compound	space group	system	functional	remark	result	lab value
rock-salt NiO	-	aluminum-for-nickel substitution (Al_{Ni}), 25% Al	DFT (LDA)	not the ground state	density of states N(E) averaged over approximately EF ± 0.4 eV 0.658 states/eV per atom	-
ZrV3	Fm-3m	-	DFT (LDA)	-	density of states N(E) averaged over approximately EF ± 0.4 eV 1.720 states/eV per atom	-
Ni4 Zn1 Zr1	F-43m, no. 216	niobium-for-zirconium substitution (Nb_{Zr}), 1 in 4	DFT (PBEsol)	-	density of states N(E) averaged over approximately EF ± 0.4 eV 0.731 states/eV per atom	-
Pd6BiSb3Se4	Cm	-	DFT (PBE)	-	density of states N(E) averaged over approximately EF ± 0.4 eV 0.342 states/eV per atom; formation energy referenced to the C2/m phases of Pd3Bi2Se2 and Pd3Sb2Se2 -8.585 meV/atom	-
CsCl-type MgAg	-	-	MS2	-	density of states N(E) averaged over approximately EF ± 0.4 eV 0.281 states/eV per atom	-
In1 W3	Fm-3m, no. 225	-	DFT (LDA)	-	density of states N(E) averaged over approximately EF ± 0.4 eV 0.833 states/eV per atom	-
Ir	-	-	DFT (PBE)	-	density of states N(E) averaged over approximately EF ± 0.4 eV 1.001 states/eV per atom; shear modulus (VRH average) 220.8 GPa; Young's modulus (Voigt–Reuss–Hill average) 547.6 GPa; elastic tensor component C11 587.1 GPa; elastic tensor component C12 233.5 GPa; elastic tensor component C44 256.1 GPa	shear modulus 210 GPa (fcc, 298 K, annealed), Young's modulus 517 GPa (polycrystal, annealed), C11 600 GPa (fcc, 298 K, adiabatic), C12 242 GPa (single crystal, 300 K), C44 256 GPa (single crystal, 300 K)
Al9 Cu2 Ni2 Ti2	P3m1, no. 156	cobalt-for-nickel substitution (Co_{Ni}) (next to 8 Al and 3 Ti), 16.7% Co	DFT (LDA)	-	density of states N(E) averaged over approximately EF ± 0.4 eV 0.464 states/eV per atom	-
N2 Sc1 Zr1	P4/mmm, no. 123	-	PW91	-	density of states N(E) averaged over approximately EF ± 0.4 eV 0.221 states/eV per atom	-
Al4Hf2C5	R-3m	-	DFT (r2SCAN)	-	density of states N(E) averaged over approximately EF ± 0.4 eV 0.126 states/eV per atom	-
Hf1 Mo2 N3	P-6m2, no. 187	+2.4% biaxial strain in the (0001) plane	DFT (PBEsol)	-	density of states N(E) averaged over approximately EF ± 0.4 eV 0.426 states/eV per atom; total energy per atom referenced to zero strain 20.47 meV/atom; mean in-plane stress σ∥ (positive = tensile) 12.78 GPa	-
Mo2 P4 Ta1 W1	Pmm2, no. 25	-	MS2	-	density of states N(E) averaged over approximately EF ± 0.4 eV 0.423 states/eV per atom	-
B2 RuAl	Pm-3m, no. 221	neutral ruthenium-on-aluminum antisite defect (Ru_{Al}), 32-atom cell	DFT (PBEsol)	-	density of states N(E) averaged over approximately EF ± 0.4 eV 0.806 states/eV per atom	-
Be	P63/mmc	-	DFT (r2SCAN)	-	density of states N(E) averaged over approximately EF ± 0.4 eV 0.066 states/eV per atom	-
Al4 Ni1 Pt3	Im-3m, no. 229	-	DFT (PBEsol)	-	density of states N(E) averaged over approximately EF ± 0.4 eV 0.373 states/eV per atom; shear modulus (VRH average) 43.91 GPa; Young's modulus (Voigt–Reuss–Hill average) 122.5 GPa; highest zone-center phonon frequency of the computed cell 321.7 cm⁻¹; formation energy referenced to the Pm-3m phases of NiAl and PtAl 10.00 meV/atom; Poisson's ratio (Hill) 0.395	-
bcc Fe	Im-3m, no. 229	neutral interstitial hydrogen atom (H_{i}), 32-atom cell	r2SCAN+rVV10	-	density of states N(E) averaged over approximately EF ± 0.4 eV 0.660 states/eV per atom; degree of spin polarisation around EF -36.38 %; total magnetic moment per cell 80.91 Bohr magnetons; largest local magnetic moment (spin contribution) 2.608 Bohr magnetons	-
fcc Ca	Fm-3m	-	DFT (r2SCAN)	-	density of states N(E) averaged over approximately EF ± 0.4 eV 1.030 states/eV per atom	-
Nb3 O2 S2	Pm, no. 6	phosphorus-for-sulfur substitution (P_{S}) (site 3 of 4), 25% P	DFT (PBEsol)	-	density of states N(E) averaged over approximately EF ± 0.4 eV 0.465 states/eV per atom	-
Nb	-	-	PBE+SOC	-	density of states N(E) averaged over approximately EF ± 0.4 eV 1.409 states/eV per atom	-
C1 N1 Zr2	P4/mmm, no. 123	1 + 1 superlattice	DFT (r2SCAN)	-	density of states N(E) averaged over approximately EF ± 0.4 eV 0.240 states/eV per atom; directionally averaged bare plasma frequency 6.177 eV; in-plane Drude plasma frequency 6.037 eV; Drude plasma energy ħω_p along the c axis 6.449 eV; direction-averaged resistivity scaling figure of merit (ρ0λ) 11.55 10⁻¹⁶ Ω m²; basal-plane ρλ 11.93 10⁻¹⁶ Ω m²	-
Ag1 Cr4 In1 Se8	F-43m, no. 216	neutral silver-on-selenium antisite defect (Ag_{Se}) (next to 3 Cr and 1 In), 28-atom cell	DFT (PBEsol)	-	density of states N(E) averaged over approximately EF ± 0.4 eV 0.186 states/eV per atom; degree of spin polarisation around EF 43.19 %; total magnetic moment per cell 24.02 Bohr magnetons; largest local magnetic moment (spin contribution) 2.789 Bohr magnetons	-
ordered Hf0.25Zr0.25Ti0.5N	I-4m2, no. 119	neutral nitrogen self-interstitial (N_{i}), 32-atom cell	r2SCAN+SOC	-	density of states N(E) averaged over approximately EF ± 0.4 eV 0.361 states/eV per atom	-
B4 Nb1 Ti1	P-3m1, no. 164	neutral niobium vacancy (V_{Nb}), 54-atom cell	SCAN	-	density of states N(E) averaged over approximately EF ± 0.4 eV 0.197 states/eV per atom	-
bct Sn	I4/mmm, no. 139	-	DFT (PBE)	-	density of states N(E) averaged over approximately EF ± 0.4 eV 0.540 states/eV per atom	-